Computed values

| formula | symmetry | system | method | remark | result | lab value |
|---|---|---|---|---|---|---|
| BMnSi | P2$_1$/m, monoclinic | - | DFT (r2SCAN) | - | average net Bader charge per Mn atom 0.27 e; average net Bader charge per Si atom 0.32 e; average net Bader charge per B atom -0.59 e | - |
| Mg$_4$Pd$_5$Sn$_4$ | R3m, rhombohedral | - | DFT (r2SCAN) | - | CIE L* 87; colour parameter a* -6; CIELAB yellow-blue coordinate b* 55; chroma in the CIE L*a*b* colour space 56 | - |
| LaPoI | Pmmn | - | r2SCAN+rVV10 | - | La 5d PDOS per atom integrated over occupied states 1.8; La 4f PDOS per atom integrated over occupied states 0.2; lanthanum 4f band centre (filled states only, valence band top at zero) -0.86 eV; Po 6p PDOS per atom integrated over occupied states 4.5; polonium 6p band centre (filled states only, valence band top at zero) -1.17 eV; I 5p PDOS per atom integrated over occupied states 5.3 | - |
| Heusler Co$_2$GeTi | - | - | DFT (r2SCAN) | - | formation energy from the elements -0.5 eV/atom | formation enthalpy = -237.2 kJ/mol (powder, 298 K, high-temperature direct synthesis calorimetry) |
| Li2TlAsS4 | I-42m | (100) surface, 13.2 Å film | DFT (r2SCAN) | - | computed direct band gap 1.877 eV | - |
| Al$_2$Ni | Immm, orthorhombic | - | DFT (PBEsol) | - | volume 13 Å^3/atom | - |
| V2Rh2C | R-3m | - | DFT (r2SCAN) | - | shear modulus 124 GPa; elastic modulus (E) 318 GPa; Poisson ratio (ν) 0.29; mass density 8.96 g/cm³; bulk modulus of elasticity 248 GPa; A^U 0.43 | - |
| Ti2MoSi6 | C222 | - | DFT (r2SCAN) | - | distance between nearest silicon atoms 2.52 angstrom; Ti–Si nearest-neighbor distance 2.55 angstrom; Mo–Si nearest-neighbor distance 2.57 angstrom | - |
| Li$_2$N$_4$PV | I-4, tetragonal | - | DFT (r2SCAN) | - | hole effective mass in the ab plane 2.5 m_e; m$_h$* along c 1.7 m_e | - |
| CsCuK$_2$O$_2$ | I4/mmm, tetragonal | - | r2SCAN+SOC | - | spin splitting ΔE$_{VB}$ 0.00 meV; spin-splitting coefficient α$_{VB}$ 0.00 eV Å; spin splitting Δ$_{CB}$ 0.00 meV; spin-splitting strength α in the conduction band 0.00 eV Å | - |
| La$_3$Ni$_2$PtRh$_6$ | R-3m, rhombohedral | - | DFT (r2SCAN) | - | V$_{zz}$(Ni) 2.19 ×10²¹ V/m²; nickel electric field gradient (EFG) asymmetry parameter 0.00; unsigned quadrupole coupling constant (QCC) of Ni 8.59 MHz; highest Ni NQR frequency 4.30 MHz; V$_{zz}$(Rh) -7.79 ×10²¹ V/m²; rhodium electric field gradient (EFG) asymmetry parameter 0.38 | - |
| CuF$_6$Zn$_2$ | P4$_2$/mnm, tetragonal | - | r2SCAN shifted to the HSE06 gap | - | static refractive index n(0) 1.51; high-frequency dielectric constant 2.27; refractive index at 589 nm 1.52; optical birefringence (λ → ∞) 0.001; Δn at 589 nm 0.001; Abbe number 73 | - |
| Cr$_5$Si | P-3m1, trigonal | - | DFT (r2SCAN) | - | mass density 6.61 g/cm³; E$_{hull}$ (compound itself excluded from the hull) 29 meV/atom; cohesive energy (E$_{coh}$) 3.76 eV/atom; N(E$_F$) 0.56 per eV per atom | - |
| CoF$_9$Rb$_3$Zn$_2$ | P-3m1, trigonal | - | r2SCAN+U | - | convex hull distance ΔE$_{hull}$ 1 meV/atom; mass density 4.91 g/cm³ | - |
| Cu$_3$Mo$_2$O$_9$ | P-1, triclinic | neutral v$_{\mathrm{Mo}}$ defect, site 2i at 0.44 0.33 0.29, Mo-rich | DFT (r2SCAN) | - | defect formation energy (no ionic relaxation) 16.26 eV; ΔM$_{tot}$ 0.0 Bohr magnetons | - |
| Br$_6$MgRbSc | P-31c, trigonal | - | r2SCAN+rVV10 | - | volume 34 Å^3/atom | - |
| europium oxysulfate | C2/c, monoclinic | - | DFT (r2SCAN) | - | spin polarization P of the electric current 100 % | - |
| Al$_2$CaGa$_4$ | Cmcm, orthorhombic | - | DFT (r2SCAN) | - | unsigned quadrupole coupling constant (QCC) of Al 9.46 MHz; highest Al NQR frequency 2.61 MHz | - |
| ZnIn2Te3Se | P1 | Te vacancy, site 1a at 0.64 0.14 0.26 | r2SCAN+rVV10 with HSE06 band edges | - | (2+/0) thermodynamic transition level above the valence band edge 0.19 eV; (2+/0) thermodynamic transition level below the conduction band edge 1.45 eV; (0/2-) thermodynamic transition level above the valence band edge 1.42 eV; (0/2-) thermodynamic transition level below the conduction band edge 0.22 eV | - |
| monoclinic yttrium oxytungstate | - | - | DFT (r2SCAN) | - | single-axis rms displacement u$_{rms}$ (Y, 298 K) 0.065 angstrom; single-axis rms displacement u$_{rms}$ (W, 298 K) 0.054 angstrom; single-axis rms displacement u$_{rms}$ (O, 298 K) 0.077 angstrom | - |
| Bi$_2$ClDyO$_4$ | P4/mmm, tetragonal | at 300 K | DFT (r2SCAN) | - | median mean free path of heat carriers 28 nm; median group velocity of heat-carrying phonons 2.1 km s⁻¹; median heat-carrier lifetime 13 ps | - |
| Eu(OH)Br·2H2O | P4/nmm | - | r2SCAN+rVV10 | - | magnetic moment 0.7 μB/atom | - |
| HfMn$_6$Sn$_6$ | P6/mmm, hexagonal | - | DFT (r2SCAN) | - | shear modulus 51.1 GPa; elastic modulus (E) 122 GPa; Poisson ratio (ν) 0.19; mass density 8.34 g/cm³; bulk modulus of elasticity 65.8 GPa; A^U 0.07 | - |
| ordered In$_{0.5}$Ga$_{0.5}$S$_{0.25}$Te$_{0.75}$ | P3m1, trigonal | +3% biaxial strain in the (0001) plane | rVV10 | - | lowest optical-branch frequency at the BZ center (negative for an imaginary mode) 17.43 cm^-1 | - |
| Ba$_2$Hf$_2$O$_7$Sr | I4/mmm, tetragonal | - | DFT (PBEsol) | without LO-TO splitting | highest-frequency Γ mode without LO–TO splitting 733 cm^-1 | - |
| barium bromate | C2/c, monoclinic | - | DFT (r2SCAN) | - | computed derivative of the smallest direct gap with respect to ln V 0.97 eV; bulk modulus of elasticity 17.6 GPa | - |
| scandium orthovanadate | Cmcm, orthorhombic | holes in the valence band | r2SCAN+SOC | - | S (600 K, doping 1e+18 cm⁻³) 784 μV K⁻¹; S (600 K, doping 1e+19 cm⁻³) 586 μV K⁻¹; S (600 K, doping 1e+20 cm⁻³) 387 μV K⁻¹; S (600 K, doping 1e+21 cm⁻³) 189 μV K⁻¹ | - |
| AsF$_6$In | R-3, rhombohedral | v$_{\mathrm{F}}$ defect, in the growth that favours it most | r2SCAN with HSE06 band edges | further charges may be stable | formation energy with the Fermi level at midgap -0.09 eV | - |
| Ga$_6$LaPd | P4/mmm, tetragonal | - | DFT (r2SCAN) | - | reflectance at 450 nm 57 %; reflectance at 550 nm 55 %; reflectance at 633 nm 55 %; reflectance at 650 nm 54 % | - |
| NaCl-type terbium monophosphide | - | free carriers (electrons) | hybrid DFT (HSE06) | - | S (600 K, doping 1e+18 cm⁻³) -10 μV K⁻¹; S (600 K, doping 1e+19 cm⁻³) -10 μV K⁻¹; S (600 K, doping 1e+20 cm⁻³) -13 μV K⁻¹; S (600 K, doping 1e+21 cm⁻³) -30 μV K⁻¹ | - |
| Mg$_2$O$_6$SnZr | R3, rhombohedral | - | DFT (r2SCAN) | - | m$_e$* 0.50 m_e | - |
| MgMoRuIr | F-43m | on the lattice of MgTaRuIr | DFT (LDA) | - | lowest optical-branch frequency at the BZ center (negative for an imaginary mode) 118.8 cm^-1 | - |